| Formula | Symmetry | System | Theory | Remark | Result | measured |
|---|---|---|---|---|---|---|
| NaSrAs | P-62m, #189 | - | r²SCAN+rVV10 | - | cell volume per atom 26.7 A^3/atom | volume = 27.04 Å³/atom (diffraction) |
| MgPdPt2O6 | Cmmm | - | r²SCAN with spin–orbit coupling | The undoped crystal's own electrons and holes change the coefficient by 10 μV/K or more up to 10¹⁹ per cm³ at 900 K, and the second set's often at heavier doping and lower temperature too. Those values hang on the gap, and on giving electrons and holes the same relaxation time. r2SCAN usually makes a gap too narrow. HSE06 gives these bands a gap of 2.18 eV | intrinsic charge-carrier density (n_i, 600 K) 3.7e+16 cm^-3; intrinsic charge-carrier density (n_i, 900 K) 1.6e+18 cm^-3 | - |
| ScCu6Ga6 | Immm | - | DFT (r2SCAN) | - | Ga 4p orbital occupancy per atom 2.5; DOS-weighted average of E − E_F over occupied Ga 4p states -3.96 eV | - |
| GaBN2 | P3m1, #156 | -2% (0001) biaxial strain | SCAN | - | reciprocal of the direction-averaged inverse hole effective mass 0.688 m_e; energy relative to the unstrained structure 12.35 meV atom⁻¹; average in-plane stress (tensile positive) -11.38 GPa | - |